Simulation summary

We ran PBE on Rb4Pb4Sn5 (I4) and found that its calculated band gap is 0.66 eV.
We ran HSE06@PBE on Mg4H5F3 (Imm2) and found that its calculated band gap is 5.63 eV.
We ran HSE06@PBE on CdH2O2 (P-3m1) and found that its calculated band gap is 3.31 eV. In the lab, CdH2O2 (P-3m1) shows a band gap of 4.45 eV (nanostructure, 40 nm, optical absorption).
We ran r2SCAN on BiO(HCO2) (P2_1/m, No. 11) and found that its calculated band gap is 3.29 eV.
When an isolated sheet of rhombohedral BiI3 (2 layers) is calculated with PBE0@PBE, the calculated band gap is 3.84 eV. As measured, BiI3 (6-layer polytype, R-3) has a band gap of 2.8 eV (film, 1 layer, scanning tunnelling spectroscopy).
We ran HSE06 on Ag3PS4 (Pmn2_1, No. 31) and found that its calculated band gap is 2.33 eV. Experimentally, it has a band gap of 2.43 eV (powder, diffuse reflectance).
We ran r2SCAN on Ca5Sn2As6 (Pbam, No. 55) and found that its calculated band gap is 0.26 eV.
We ran r2SCANh on Al2AsP (P-4m2, No. 115) (3 + 3 superlattice) and found that its calculated band gap is 2.18 eV.
We ran HSEsol on MgCdSn2O6 (R3, No. 146) (at 8 GPa) and found that its calculated band gap is 3.33 eV.
When Na2PtO2F2 (Pbam, No. 55) is calculated with r2SCAN, the calculated band gap is 1.58 eV.
When wurtzite InN (P63mc) (+1% uniaxial strain along [0001]) is calculated with PBE+D4, the calculated band gap is 0.00 eV. Experiment gives unstrained InN (P63mc) a band gap of 0.7 eV (photoluminescence).
We ran r2SCAN+rVV10 on KRh2Sb2 (I4/mmm) and found that its calculated band gap is 0.00 eV.
When SiO2 (C2/c, No. 15) (-1.5% uniaxial strain along [100]) is calculated with HSE06@PBE, the calculated band gap is 7.67 eV. As measured, unstrained SiO2 (amorphous, fused silica) has a band gap of 9.0 eV (298 K).
When β-Li3Sb (+1.6% uniaxial strain along [110], other dimensions held) is calculated with PW91, the calculated band gap is 0.69 eV. In the lab, unstrained Li3Sb (β, Fm-3m) shows a band gap of 1.25 eV.
When LiSiON (P3m1, No. 156) is calculated with HSE06, the calculated band gap is 6.28 eV.
When SnSi3 (P3m1, No. 156) (-1% biaxial strain in the (0001) plane) is calculated with PBEsol, the calculated band gap is 0.00 eV.
We ran HSE06 on Mg3P2 (P-4m2, No. 115) and found that its calculated band gap is 2.38 eV. Experimentally, Mg3P2 (Ia-3) has a band gap of 1.6 eV (approximate value).
When Pt (Fm-3m, No. 225) (+3% biaxial strain in the (001) plane, other dimensions held) is calculated with PBE, the calculated band gap is 0.00 eV. In the lab, unstrained Pt (Fm-3m) shows a band gap of 0 eV (a metal, no gap).
We ran HSE06 on AlOCl (Pca21) and found that its calculated band gap is 5.63 eV.
We ran PBE+D3 on zinc-blende GaP (F-43m) (at 0.5 GPa) (remark: doubtful) and found that its calculated band gap is 1.61 eV. In the lab, GaP (F-43m) at ambient pressure shows a band gap of 2.2 eV.
When ScInAlN3 (P3m1) (on the lattice of ScGaAlN3) is calculated with PBE0, the calculated band gap is 3.71 eV.
When RbBi2F7 (Cmcm) is calculated with HSE06, the calculated band gap is 6.65 eV.
We ran HSE06@PBE on CdGeN2 (R-3m, No. 166) (on the lattice of ZnGeN2) and found that its calculated band gap is 2.45 eV.
When Rb2PdCl4 (P4/mmm, No. 123) is calculated with r2SCAN+rVV10, the calculated band gap is 1.85 eV.
When Na3LiI4 (Pm-3m, No. 221) is calculated with rSCAN, the calculated band gap is 4.44 eV.
We ran r2SCAN on Hf2ZrS6 (P-31m) and found that its calculated band gap is 1.47 eV.
When wurtzite MgSe (P6_3mc, No. 186) is calculated with PW91, the calculated band gap is 2.57 eV. Experiment gives MgSe (zinc blende, F-43m) a band gap of 4.05 eV (300 K).
When wurtzite ZnO (-2.25% biaxial strain in the (0001) plane, other dimensions held) is calculated with PBEsol, the calculated band gap is 0.75 eV. As measured, unstrained ZnO (P63mc) has a band gap of 3.2 eV (bulk).
When ScInN2 (P4/mmm, No. 123) (-2% biaxial strain in the (001) plane) is calculated with PBEsol, the calculated band gap is 0.56 eV.
We ran DD-RSH-CAM with spin-orbit coupling on InAlSe3 (R3m, No. 160) and found that its calculated band gap is 2.10 eV.
We ran HSE06 on Tl3PS4 (I-43m, No. 217) and found that its calculated band gap is 2.41 eV. As measured, Tl3PS4 (Pnma) has a band gap of 2.0 eV (from S K emission and absorption edges, error 0.2 eV, X-ray emission and absorption).
We ran r2SCAN on Li2AgF4 (C2/c) and found that its calculated band gap is 1.36 eV.